Simulation summary

According to PBEsol+DMFT, Fe4PtNi (space group P6/mmm, hexagonal) ((0001) plane strained biaxially by -2%) has an electronic heat capacity coefficient γ of 129.72 mJ/(mol K²).
According to PBEsol+DMFT, VWP2 (space group Imm2, orthorhombic) has an electronic heat capacity coefficient γ of 5.492 mJ/(mol K²).
According to PBEsol+DMFT, MgFeGa (space group I4mm, tetragonal) (remark: not the ground state) has an electronic heat capacity coefficient γ of 20.856 mJ/(mol K²).
At the PBEsol+DMFT level, Zr5RuCo4 (space group P4/mmm, tetragonal) shows an electronic heat capacity coefficient γ of 43.38 mJ/(mol K²).
According to PBEsol+DMFT, CrB-type VB (space group Cmcm) has an electronic heat capacity coefficient γ of 1.824 mJ/(mol K²).
According to PBEsol+DMFT, CoS (space group F-43m, cubic) has an electronic heat capacity coefficient γ of 8.666 mJ/(mol K²).
At the PBEsol+DMFT level, Fe2Co4CGe2 (space group I4/mmm, tetragonal) shows an electronic heat capacity coefficient γ of 35.316 mJ/(mol K²).
According to PBEsol+DMFT, CoPt2In3 (space group P-3m1, trigonal) has an electronic heat capacity coefficient γ of 44.982 mJ/(mol K²).
According to PBEsol+DMFT, a (11-20)-oriented surface of CrWCN (space group P3m1, trigonal) (5.6 Å thick layer) has an electronic heat capacity coefficient γ of 8.216 mJ/(mol K²).
At the PBEsol+DMFT level, VWGe2Si2 (space group C2/m, monoclinic) shows an electronic heat capacity coefficient γ of 5.556 mJ/(mol K²).
At the PBEsol+DMFT level, a (001)-oriented surface of CoAl12 (space group Im-3, cubic) (3.7 Å thick layer) shows an electronic heat capacity coefficient γ of 11.08 mJ/(mol K²).
At the PBEsol+DMFT level, V4CrCo3 (space group P4/mmm, tetragonal) ((001) plane strained biaxially by -1%) shows an electronic heat capacity coefficient γ of 67.760 mJ/(mol K²).
At the PBEsol+DMFT level, BaFeRhP2 (space group I-4m2, tetragonal) (uniaxial strain ∥ [001]: -0.5%) shows an electronic heat capacity coefficient γ of 5.565 mJ/(mol K²).
At the PBEsol+DMFT level, a (001)-oriented surface of TaTi2O6 (space group P42/mnm, tetragonal) (4.5 Å thick layer) shows an electronic heat capacity coefficient γ of 21.159 mJ/(mol K²).
According to PBEsol+DMFT, CoPt (space group P-3m1, trigonal) ((0001) plane strained biaxially by +0.5%) has an electronic heat capacity coefficient γ of 46.38 mJ/(mol K²).
At the PBEsol+DMFT level, B2 RhGa shows an electronic heat capacity coefficient γ of 1.580 mJ/(mol K²).
According to PBEsol+DMFT, L12 SnNi3 (space group Pm-3m, cubic) has an electronic heat capacity coefficient γ of 9.136 mJ/(mol K²). When SnNi3 (P63/mmc) is measured, the Sommerfeld coefficient is 9 mJ/(mol K²) (from the heat capacity, on a polycrystal).
According to PBEsol+DMFT, Z-phase NbCrN ((100) plane strained biaxially by +0.8%) has an electronic heat capacity coefficient γ of 3.063 mJ/(mol K²).
At the PBEsol+DMFT level, CoTe (space group I-4m2, tetragonal) shows an electronic heat capacity coefficient γ of 12.310 mJ/(mol K²).
At the PBEsol+DMFT level, Nb4Ga3 (space group I4/mmm) shows an electronic heat capacity coefficient γ of 14.770 mJ/(mol K²).
According to PBEsol+DMFT, a (10-11)-oriented surface of MgFe6Ge4 (space group R-3m, rhombohedral) (4.2 Å thick layer) has an electronic heat capacity coefficient γ of 217.5 mJ/(mol K²).
According to PBEsol+DMFT, the (100) surface of Co5Cu2 (space group Immm) (3.7 Å film) has an electronic heat capacity coefficient γ of 302.89 mJ/(mol K²).
At the PBEsol+DMFT level, TiTa3C2 (space group P3m1, trigonal) (remark: doubtful: differences from other cells or methods may come from unequal k-meshes, smearings or other settings) shows an electronic heat capacity coefficient γ of 11.496 mJ/(mol K²).
According to PBEsol+DMFT, W2Cu5Pt7Ni2 (space group I-42m, tetragonal) has an electronic heat capacity coefficient γ of 34.80 mJ/(mol K²).
At the PBEsol+DMFT level, PtV2S6 (space group C2/m, monoclinic) (uniaxial strain ∥ [010]: -1%) shows an electronic heat capacity coefficient γ of 4.050 mJ/(mol K²).
According to PBEsol+DMFT, Nb2CdC (space group P63/mmc, hexagonal) has an electronic heat capacity coefficient γ of 4.368 mJ/(mol K²).
According to PBEsol+DMFT, VWIr2 (space group Imma, orthorhombic) has an electronic heat capacity coefficient γ of 5.984 mJ/(mol K²).
According to PBEsol+DMFT, the (0001) surface of Co (space group P6/mmm) (8.0 Å film) has an electronic heat capacity coefficient γ of 20.77 mJ/(mol K²).
At the PBEsol+DMFT level, YFeGe (space group P4/nmm, tetragonal) shows an electronic heat capacity coefficient γ of 10.023 mJ/(mol K²).
According to PBEsol+DMFT, Cu3Ir4 (space group I4/mmm, tetragonal) has an electronic heat capacity coefficient γ of 12.096 mJ/(mol K²).
At the PBEsol+DMFT level, Cu2CdVS2Se2 (space group Fmm2) (on the lattice of Cu2CdSnS2Se2) shows an electronic heat capacity coefficient γ of 38.832 mJ/(mol K²).
According to PBEsol+DMFT, MoTiSiC3 (space group P3m1) has an electronic heat capacity coefficient γ of 7.236 mJ/(mol K²).